Simulation summary

Crystal	Space group	Case	Method	Remark	Calculated E_g [eV]	expt.
KAg₃Se₂	P3̄m1, No. 164	-	HSE06	-	2.40	KAg3Se2 (C2/m): optical gap 1.0 eV (roughly, an indirect gap, at an unstated temperature, by UV–vis spectroscopy)
Ni3AuO	Pm-3m	-	r²SCAN	-	0.00	-
Ni₃Co₂	Cmmm, No. 65	with the lattice vectors of Rh₃Co₂	HSE06	doubtful: the cell isn't fully relaxed	0.00	-
MgPb₃Sn₂S₆	P3m1, No. 156	with the lattice vectors of MgPb₃Sn₂Se₆	PBEsol	-	0.68	-